Calculations on AuSn3Se2 in P-3m1 with r2SCAN+rVV10 yield a mean atomic volume of 25 Å3/atom.
Calculations on BiSb₇ in #160 with r²SCAN yield a mean atomic volume of 33 Å3/atom.
With r²SCAN, we obtain for CsNaN₂O₆ in #15 a mean atomic volume of 16 Å3/atom.
With BEEF-vdW, we obtain for rock-salt gallium nitride (ε_[001] = -1%, uniaxial) a mean atomic volume of 10 Å3/atom. As measured, unstrained GaN (P63mc) has a volume of 11.52 Å³/atom (diffraction).
Calculations on TiHfN in #65 with r2SCAN+SOC yield a mean atomic volume of 14 Å3/atom.
With r²SCAN, we obtain for Sc₄SiN₃ in #194 a mean atomic volume of 13 Å3/atom.
Calculations on Tl₃Ge₂Br₇ in #139 with r2SCAN+rVV10 yield a mean atomic volume of 33 Å3/atom.
With r²SCAN, we obtain for SnPbK₂O₄ in #31 a mean atomic volume of 20 Å3/atom.
With rVV10, we obtain for C₁₂Br₈N₄S₂ in #12 a mean atomic volume of 18 Å3/atom.
Calculations on ScBiCu₂Se₄ in #42 with PBEsol yield a mean atomic volume of 25 Å3/atom.
Calculations on NbBa₃P₄ in #62 with r2SCAN+rVV10 yield a mean atomic volume of 29 Å3/atom.
With HSE06, we obtain for In3Al2P4Sb in R3m (+3% biaxial strain in the (0001) plane) a mean atomic volume of 26 Å3/atom.
Calculations on PaSc₂Rb₂Te₆ in #12 with r2SCAN+rVV10 yield a mean atomic volume of 38 Å3/atom.
With PBEsol, we obtain for InAuNi₂ in #123 a mean atomic volume of 14 Å3/atom.
Calculations on CuPt₆Sb in #225 with r2SCAN+D3(BJ) yield a mean atomic volume of 15 Å3/atom.
Calculations on Ga₆TiSc in #123 with r²SCAN yield a mean atomic volume of 16 Å3/atom.
With r²SCAN, we obtain for a random mixed crystal of (BaₓSr₁₋ₓ)₂In₂O₅ (x = 0.75) in #46 a mean atomic volume of 17 Å3/atom.
With r²SCAN, we obtain for GaZrPt₂ in #194 a mean atomic volume of 17 Å3/atom.
With MACE-MPA-0 (machine-learned potential), we obtain for MoWZr in #107 a mean atomic volume of 18 Å3/atom.
With r2SCAN+rVV10, we obtain for InSb₂Te₄ in #166 a mean atomic volume of 32 Å3/atom.
Calculations on Y2Se in Cmcm with r²SCAN yield a mean atomic volume of 28 Å3/atom.
Calculations on CmCo₃B₂ in #191 with r²SCAN yield a mean atomic volume of 11 Å3/atom.
With MACE-MPA-0 (machine-learned potential), we obtain for ZrScP₂ in #227 a mean atomic volume of 18 Å3/atom.
With r²SCAN, we obtain for Pd₄CuSe₈ in #166 a mean atomic volume of 22 Å3/atom.
Calculations on SnTlSbO₆ in #102 with r²SCAN yield a mean atomic volume of 13 Å3/atom.
Calculations on Ni₂PtY₃ in #123 with PBEsol yield a mean atomic volume of 19 Å3/atom.
Calculations on Pb3O4 in P42/mbc (-1% biaxial strain in the (100) plane) with r²SCAN yield a mean atomic volume of 19 Å3/atom. When unstrained Pb3O4 (P42/mbc) is measured, the volume is 18.20 Å³/atom (293 K, diffraction).
Calculations on 1T-niobium diselenide with r2SCAN+D3(BJ) yield a mean atomic volume of 22 Å3/atom. When NbSe2 (P-6m2) is measured, the volume is 21.56 Å³/atom (diffraction).
With r²SCAN, we obtain for ZrNb4TaGe4 in P4/m a mean atomic volume of 17 Å3/atom.
Calculations on MgHgS2 in P3m1 with HSE06 yield a mean atomic volume of 24 Å3/atom.
Calculations on SnScO₂ in #166 with r²SCAN yield a mean atomic volume of 15 Å3/atom.
With EDIP (force field), we obtain for wurtzite silicon carbide (ε_[11̄00] = +1.6%, uniaxial) a mean atomic volume of 10 Å3/atom. In experiments on unstrained SiC (P63mc), the volume is 10.34 Å³/atom (diffraction).